Calculated properties

the RPA on a reaction (on r2SCAN's orbitals, with some energies from r2SCAN+rVV10) run on covellite CuS (remark: from its rivals) finished: mean voltage with Li down to 0.05 V by the RPA = 2.06 V
r2SCAN run on VNi15Ge4 [P4/mmm] finished: mean Bader charge (V) = 1.17 e, mean Bader charge (Ni) = -0.13 e, mean Bader charge (Ge) = 0.20 e
HSE06 run on CuMg6CoO8 [P4/mmm] finished: sizes of the largest moments within atomic spheres (Co) = 2.60 μB, sizes of the largest moments within atomic spheres (Cu) = 0.77 μB
r2SCAN+rVV10 run on Pnma Ni2Si(001) on R-3c AlF3(01-12) finished: shortest distance across = 1.95 Å, interface dipole = -1.09 eV
r2SCAN+rVV10 run on Fm-3m ThSe(100) on F-43m ZnS(110) (remark: this method failed a lab check: work of separation) finished: work of separation = 0.637 J/m²
HSE06 run on SiO2 [P6322] finished: mean electron effective mass = 0.57 electron masses [lab value: SiO2 (amorphous): electron mass 0.5 m_e (film, tunnelling effective mass, thermally grown thin oxide, Fowler-Nordheim tunnelling)]
r2SCAN+U run on RbCaCeBr6 [P-31c] finished: magnetisation = 0.032 T
r2SCAN+rVV10 run on AuInSe2 [P-1] finished: layer electron affinity = 3.98 eV, layer thickness between outermost nuclei = 5.66 Å, layer spacing in the crystal = 7.60 Å, shortest contact between layers = 3.61 Å
r2SCAN run on VO(AsO4) [Pnma] finished: gap slope with pressure = 7.4 meV/GPa, computed gap slope with log volume = -0.25 eV, computed least direct gap slope with log volume = -0.30 eV, hydrostatic bulk modulus = 34.2 GPa
r2SCAN run on Sb3O7F [Cmmm] finished: hydrostatic bulk modulus = 208 GPa
r2SCAN+U run on SrVO3 [P21/m], point defect v_V⁰, vanadium-rich environment finished: change of net moment = -5 μB
PET-OMAD-S (machine-learned potential) run on SrCaAg2Cu2Si4 [C222] finished: shear modulus (Hill average) = 48.76 GPa, Young's modulus (Hill average) = 122.8 GPa, highest zone-centre vibration of the computed cell = 415.8 cm⁻¹, energy of mixing from SrAgCuSi2 and CaAgCuSi2 in the I-4m2 structure = 3.830 meV/atom, Poisson's ratio (Hill average) = 0.259, longitudinal speed of sound in a polycrystal = 5.236 km/s
r2SCAN+rVV10 run on NaTl2AsI6 [R3] finished: computed least direct gap = 2.36 eV, computed band gap with spin-orbit coupling = 1.95 eV
r2SCAN+U run on Cr2SnGeO8 [C2/m] finished: formation energy = -1.95 eV per atom
r2SCAN+U run on CoPO4 [P21/c] finished: net magnetic moment = 0.00 μB per atom
r2SCAN run on SrYIn [I4/mmm] finished: mean Bader charge (Sr) = 1.27 e, mean Bader charge (Y) = 0.95 e, mean Bader charge (In) = -2.20 e
r2SCAN with HSE06 band edges run on kyanite (Al2SiO5), point defect Si_i, at the chemical potential limit most favorable to the defect finished: formation energy with Fermi level at valence band top (charge +4) = -9.14 eV, formation energy with Fermi level at valence band top (charge +3) = -4.87 eV, formation energy with Fermi level at valence band top (charge +2) = -1.41 eV, formation energy with Fermi level at valence band top (charge +1) = 4.26 eV, formation energy with Fermi level at valence band top (charge 0) = 8.79 eV, formation energy with Fermi level at valence band top (charge -1) = 15.57 eV
r2SCAN run on CaMg4Zn2 [P42/mnm] finished: states at the Fermi level = 0.55 per eV per atom
r2SCAN run on RbInAsH [P3m1] (remark: doubtful) finished: hole mass (harmonic mean over directions) = 0.205 m_e
r2SCAN+rVV10 run on PtTe [R-3m] finished: volume = 22.9 Å³ per atom [lab value: volume 22.65 Å³/atom (diffraction)]
r2SCAN run on Pd2Bi [I4/mmm] finished: interband ε2 (3 eV) = 15, interband ε2 (5 eV) = 8.3
r2SCAN+rVV10 run on CdI2-type NiO2 finished: cohesive energy = 4.46 eV/atom, density = 5.22 g/cm³
r2SCAN run on Na3(CO3)F [R-3c] finished: electron mass (in the ab plane) = 0.61 m_e, electron mass (along c) = 0.58 m_e
LAK run on WMnFeGa [P4222], at 15 GPa finished: density of states within about 0.4 eV of the Fermi level = 0.298 states/eV per atom
r2SCAN run on Sc5SiS4 [I4/m], point defect Ga_Si, 1 in every 4 substituted finished: density of states within about 0.4 eV of the Fermi level = 0.402 states/eV per atom
r2SCAN run on MgZnZrO4 [Imma], at a temperature of 600 K finished: lattice thermal conductivity (a) = 4.7 W/(m K), lattice thermal conductivity (b) = 5.8 W/(m K), lattice thermal conductivity (c) = 4.1 W/(m K)
r2SCAN run on HfTa3Co2 [Fmm2] finished: field gradient Vzz (Hf) = 20.2 ×10²¹ V/m², field gradient's asymmetry (Hf) = 0.43, quadrupole coupling size (Hf) = 1647 MHz, highest NQR line (Hf) = 346 MHz, field gradient Vzz (Co) = 1.11 ×10²¹ V/m², field gradient's asymmetry (Co) = 0.55
r2SCAN+U+rVV10 run on TiSbO2 [Cmc21] finished: net magnetic moment = 0.00 μB per atom
r2SCAN run on LaPd2Au2Zn [Cmmm] finished: mean Bader basin volume (La) = 21.6 Å³, mean Bader basin volume (Pd) = 19.7 Å³, mean Bader basin volume (Au) = 20.4 Å³, mean Bader basin volume (Zn) = 13.2 Å³
r2SCAN+U shifted to the HSE06 gap run on GaCrWO6 [P42nm] finished: onset of direct absorption at 1 per μm = 3.25 eV, computed onset above band gap = 0.21 eV, onset of direct absorption at 10 per μm = 4.00 eV, direct absorption at 589 nm = 0.00 per μm, efficiency of an ideal solar cell 0.5 μm thick by direct absorption = 2.8 %
r2SCAN run on Y3Ge7 [Cmmm] finished: bulk modulus = 79 GPa
r2SCAN run on Ti2BiAs [P63/mmc] finished: states at Fermi level with spin-orbit coupling = 0.39 per eV per atom